Within PBE0, Y3Sc2Ga2N7 (space group R-3m) (on the lattice of Y3Sc2Al2N7) is found to have a theoretical E_gap of 2.0 eV.
Within r2SCAN+U, SrCaMnTiO₆ (space group P2₁, monoclinic) is found to have a theoretical E_gap of 1.9 eV.
Measurements on ZrAs (P63/mmc) at ambient pressure find a band gap of 0 eV (metallic, no gap). TiP-type ZrAs (at 10 GPa) was studied in SCAN, where its theoretical E_gap equals 0.0 eV.
ordered SnS₁.₅Te₀.₅ (space group C2/m, monoclinic) was studied in r2SCAN+D3(BJ), where its theoretical E_gap equals 0.7 eV.
Within HSEsol, PbGe₅ (space group P6₃mc, hexagonal) is found to have a theoretical E_gap of 0.0 eV.
In the lab, LiGaTe2 (I-42d) shows a band gap of 2.31 eV (chalcopyrite). chalcopyrite LiGaTe₂ (space group I-42d, tetragonal) (on the r2SCAN+rVV10 structure) was studied in GLLB-SC, where its theoretical E_gap equals 2.8 eV.
Ca4Ir2Co2AlGa (space group C2) was studied in HISS, where its theoretical E_gap equals 0.0 eV.
Zr₄CrN₅ (space group R-3m, rhombohedral) (+2.4% uniaxial strain along [0001]) was studied in PBEsol, where its theoretical E_gap equals 0.0 eV.
Within HSE06, KLiBaGeO₄ (space group I-4, tetragonal) is found to have a theoretical E_gap of 5.8 eV.
Within r²SCAN, BaHg₂TcF₈ (space group P-1, triclinic) is found to have a theoretical E_gap of 2.6 eV.
Within TM, RuRh₂In₃ (space group I4/mmm, tetragonal) (+0.75% biaxial strain in the (001) plane) is found to have a theoretical E_gap of 0.0 eV.
FeV(PO₄)₂ (space group P2₁/m, monoclinic) was studied in HSE06, where its theoretical E_gap equals 2.2 eV.
BaZn₂Al₂ (space group I4/mmm, tetragonal) was studied in r²SCAN, where its theoretical E_gap equals 0.0 eV.
Measurements on unstrained Nb3Ge (A15, Pm-3n) find a band gap of 0 eV (a metal, no gap). Within HISS+SOC, A15 Nb₃Ge (space group Pm-3n, cubic) (-1.5% uniaxial strain along [001]) is found to have a theoretical E_gap of 0.0 eV.
FrHS₂O₇ (space group P-1, triclinic) was studied in r²SCAN, where its theoretical E_gap equals 6.1 eV.
In the lab, BaZnBi2 (I4/mmm) shows a band gap of 0 eV (a metal, no gap). Within HSE06, BaZnBi₂ (space group I4/mmm, tetragonal) is found to have a theoretical E_gap of 0.0 eV.